[r2SCAN meta-GGA] Ba2Pd5Ge4(010) slab (Cmce), Pd-terminated, with Ba beneath: E_vac − EF = 3.13 eV
[GGA-PBEsol] MoRu3Si2 (P4/mmm), (101) surface, 11.0 Å film: E_vac − EF = 4.42 eV
[r2SCAN meta-GGA] MoRu7(0001) slab (P-6m2), terminated by 4 Ru, with MoRu3 beneath: E_vac − EF = 4.81 eV
[r2SCAN meta-GGA] SrFe2NAs(100) slab (Cmcm), 7.7 Å slab (remark: doubtful): E_vac − EF = 3.49 eV
[r2SCAN meta-GGA] Rh3Sn(111) slab (Pm-3m), 6.8 Å slab: E_vac − EF = 4.61 eV
[r2SCAN meta-GGA] ZrNi4In(111) slab (F-43m), terminated by half a layer of In, with 3 Ni beneath: E_vac − EF = 4.28 eV
[GGA-PBEsol] In2Sn7 (P-31m), (10-10) surface, 14.8 Å film: E_vac − EF = 4.04 eV
[r2SCAN meta-GGA] WMo (Fd-3m), (110) surface, ending in WMo over WMo: E_vac − EF = 4.71 eV
[r2SCAN meta-GGA] A15 V3Si(100) slab (Pm-3n): E_vac − EF = 3.76 eV; vs measured: V3Si (A15 (beta-tungsten structure), Pm-3n): work function = 4.4 eV ((001) face, previous measurement quoted)
[r2SCAN meta-GGA] TiNi3Zn2 (P-3m1), (10-10) surface, 3.5 Å film: E_vac − EF = 3.72 eV
[r2SCAN meta-GGA] Sm3Tl5(110) slab (Cmcm), Tl-terminated, with Tl and 2 Sm beneath: E_vac − EF = 3.65 eV
[r2SCAN meta-GGA] TaNbWMo3(100) slab (P2_1/m), 13.5 Å slab: E_vac − EF = 4.55 eV
[r2SCAN meta-GGA] Sr13Rh2(132) slab (P-1), terminated by 2 Sr, with Sr9Rh2 beneath: E_vac − EF = 2.62 eV
[r2SCAN+D3(BJ)] HfSTe (Pm), freestanding sheet, 2L: E_vac − EF = 4.99 eV
[r2SCAN meta-GGA] Sc4RuPt3(100) slab (P4/mmm), RuPt3-terminated, with 4 Sc beneath: E_vac − EF = 4.72 eV
[r2SCAN meta-GGA] Zr4Ti3Ge2C6(0001) slab (P6_3/mmc): E_vac − EF = 5.13 eV